First-principles data

[DFT-r2SCAN] A15 GaNb₃ (Pm3̄n): density ρ = 8.41 g/cc, energy relative to the most stable decomposition products = 45 meV atom⁻¹, E_coh = 5.75 eV atom⁻¹, total DOS at the Fermi energy = 1.54 per eV per atom
[r2SCAN+rVV10] W₂Te₃Se (P6̄m2): K0 = 43 GPa
[r2SCAN + SOC] AlCuNi₆ (P4/mmm): Cu orbital magnetic moment (spin quantization axis along c) = 0.007 Bohr magnetons, Cu orbital magnetic moment (spin quantization axis along a) = 0.004 Bohr magnetons
[DFT-r2SCAN] Ta2N (P-31m): ΔHf = -1.03 eV atom⁻¹; vs measured: formation enthalpy -270.7 kJ/mol (298.15 K, combustion bomb calorimetry)
[r2SCAN+rVV10] NbAg₃Te₄ (P4̄3m), T = 300 K: force from third-order IFCs as % of that from second-order IFCs at classical thermal displacements = 21, Γ_4ph as a percentage of Γ_total for heat-carrying phonons = 29, coherence contribution to lattice thermal conductivity in percent = 2
[DFT-r2SCAN] double perovskite IrNd₂NaO₆, T = 600 K: lattice contribution to the thermal conductivity parallel to a = 1.6 W/m-K, lattice thermal conductivity along the b axis = 1.9 W/m-K, κL along c = 1.6 W/m-K
[r2SCAN+rVV10 with HSE06 band edges] P63/mmc Ti(0001) on Pmc21 ScAlN2(100) [wurtzite (11-20)] (remark: this method failed a lab check: a barrier's change between two metals on one substrate): n-type SBH = 1.24 eV, p-type SBH = 2.97 eV
[DFT-r2SCAN] AlPt₂Ba (R3̄m): Vzz at the Ba nucleus = -15.7 ×10²¹ V/m², asymmetry parameter of the electric field gradient at Ba = 0.00, magnitude of e²qQ/h at the Ba site = 89.5 MHz, Ba NQR frequency ν_NQR (highest line) = 44.7 MHz, Vzz at the Al nucleus = 3.42 ×10²¹ V/m², asymmetry parameter of the electric field gradient at Al = 0.00
[WC] chalcopyrite GaAgS₂, +1.5% [001] uniaxial strain, lateral dimensions fixed: theoretical energy gap = 0.97 eV; vs measured: unstrained GaAgS2 (I-42d): band gap 2.7 eV
[r2SCAN+U shifted to the HSE06 gap] Ba4Mn2PtO10 (Cmce): n (E ∥ a, λ = 589 nm) = 2.24, n (E ∥ b, λ = 589 nm) = 2.32, index of refraction for c-polarized light (589 nm) = 2.32
[DFT-r2SCAN] Cu3SbSe4 (Pmn21): Cu-3d N(EF) per eV per Cu atom = 0.17, Sb-5s N(EF) per eV per Sb atom = 0.19, Sb-5p N(EF) per eV per Sb atom = 0.029, Se-4p N(EF) per eV per Se atom = 0.28
[DFT-r2SCAN] Ni12Zn3Al (P4/mmm): average volume of nickel atoms by Bader partitioning = 11.7 Å3, average volume of zinc atoms by Bader partitioning = 10.4 Å3, average volume of aluminum atoms by Bader partitioning = 4.9 Å3